- HfVF6 in Fm-3m: HSE06 volume 17.0 Å³ per atom [expt.: volume = 16.25 Å³/atom (diffraction)]
- NbO2F in Ima2: r²SCAN formation energy -3.06 eV per atom
- KRbGeAs2 in Ima2: r²SCAN formation energy -0.52 eV per atom
- YbMgSn in P-62m: r²SCAN plasma frequency 0.89 eV, rms Fermi velocity 2.60 ×10⁵ m/s, resistivity times mean free path 186 ×10⁻¹⁶ Ω m², lowest plasma frequency 0.76 eV, highest plasma frequency 1.11 eV, resistivity times mean free path along best axis 132 ×10⁻¹⁶ Ω m²
- Y₂Ag₅ in Ibam: r²SCAN volume 21.1 Å³ per atom
- Cs₂Rb₃SrBr₆ in C2/m: r2SCAN+rVV10 states at the Fermi level 0.23 per eV per atom
- BaW₂TeO₉ in P2₁: r²SCAN rms displacement at 298 K (Ba, a) 0.142 Å, rms displacement at 298 K (Ba, b) 0.103 Å, rms displacement at 298 K (Ba, c) 0.094 Å, rms displacement at 298 K (W, a) 0.081 Å, rms displacement at 298 K (W, b) 0.076 Å, rms displacement at 298 K (W, c) 0.071 Å
- WO2I2 in C2/c: r2SCAN+D4 bulk modulus 43 GPa
- CuSc₇S₅ in Cmcm: r²SCAN mean Bader basin volume (Cu) 32.0 Å³, mean Bader basin volume (Sc) 12.2 Å³, mean Bader basin volume (S) 24.5 Å³
- Y₂Cu₂O₅ in Pnma: PBEsol+DMFT at 600 K, paramagnetic largest instantaneous local moment along one axis by DMFT 0.94 μB, paramagnet's largest lasting local moment along one axis by DMFT 0.84 μB
- HfSeS/MoTeSe vdW heterojunction: r2SCAN+rVV10 with HSE06 band edges electron barrier from the lower sheet into the upper -0.529 eV
- perovskite YbNiO₃ in P2₁/c: r2SCAN+U shear modulus 85.2 GPa, Young's modulus 223 GPa, Poisson ratio 0.31, density 8.97 g/cm³, hydrostatic bulk modulus 195 GPa, universal anisotropy index 0.19
- NpPt₃ in P6₃/mmc: r²SCAN nearest neighbours (Pt–Pt) 2.82 Å, nearest neighbours (Np–Pt) 2.93 Å
- CrSbPoO₆ in P-31c: r2SCAN+U net magnetic moment 0.00 μB per atom
- La6PdAu2N in P21/c: r²SCAN net spin moment (with spin-orbit coupling) 0.37 μB per formula unit
- UP₂S₆ in P4₂/m: r2SCAN+rVV10 other spins edge below the valence band top 0.92 eV, other spins edge above the conduction band bottom 0.92 eV
- monolayer HfS2 on NbS2: r2SCAN+rVV10 unrelaxed work of separation 0.258 J/m², spacing 3.265 Å, work function of the contact 6.291 eV, change of vacuum level on adding the sheet -0.122 eV
- ordered Mg₀.₇₅Cd₀.₂₅Se in P-43m: GW (G0W0@r2SCAN) calculated least direct gap 3.79 eV, quasiparticle weight at valence top 0.78, quasiparticle weight at conduction bottom 0.82, calculated band gap with spin-orbit coupling 3.67 eV, calculated least direct gap with spin-orbit coupling 3.67 eV
- Sr4Au3Sb in I4/mmm, -2% biaxial strain in the (001) plane: PBEsol volume 27.3 Å³ per atom
- Ti₂Cu₄Ni₂B in I4/mmm: r2SCAN+rVV10 formation energy -0.01 eV per atom
- ZrV₃O₉ in Cc: r2SCAN+U and HSE06 static dielectric constant 14.9
- Ba₃Te₂O₉ in P6₃/mmc: r²SCAN elastic constant (C11) 145 GPa, elastic constant (C12) 59.7 GPa, elastic constant (C13) 38.3 GPa, elastic constant (C33) 125 GPa, elastic constant (C44) 25.6 GPa
- SmCr₂B₆ in Immm: r²SCAN net moment without 4f moments 0.00 μB per formula unit
- Ag₃VSe₃S in R3m, S monovacancy, at the defect's most favorable μ limit: r2SCAN+rVV10 with HSE06 band edges (remark: further charges may be stable) formation energy with Fermi level in mid gap 1.03 eV
- Rb2AgPS4 in P-1: HSE06+D3 calculated band gap 3.49 eV [expt.: band gap = 2.6 eV (298 K, diffuse reflectance)]
- MgAl(PO₄)F₂ in Pna2₁: r²SCAN net magnetic moment 0.00 μB per atom
- LaScZn₄ in P6/mmm: r²SCAN shear modulus 45.4 GPa, Young's modulus 113 GPa, Poisson ratio 0.25, density 6.12 g/cm³, hydrostatic bulk modulus 73.7 GPa, universal anisotropy index 0.45
- TbCu₄Ag(100) surface in F-43m, top layer Ag, then 2 Cu and, on the other side, top layer 2 Cu, then Tb: r²SCAN mean surface energy 1.51 J/m², mean tensile surface stress averaged over directions 0.9 N/m
- AgSbAsO₆ in C2/c: r²SCAN elastic constant (C11) 293 GPa, elastic constant (C12) 136 GPa, elastic constant (C13) 61.1 GPa, elastic constant (C22) 261 GPa, elastic constant (C23) 46.5 GPa, elastic constant (C33) 125 GPa
- MnMoN2 in P63/mmc: PBEsol+DMFT (remark: not the ground state) largest lasting moment of a d shell in the paramagnet 4.642 μB, largest instantaneous moment of a d shell 4.682 μB
- La₆Zn₅In in Cmmm: r²SCAN wavelength (dip in reflectance) 650 nm, reflectance (dip in reflectance) 59 %
- As₂Te₃(001) (C2/m) covered by Pt₂Si(101) (I4/mmm): r2SCAN+rVV10 with HSE06 band edges (remark: this method failed a lab check: a barrier's change between two metals on one substrate) electron barrier 0.20 eV, hole barrier 0.47 eV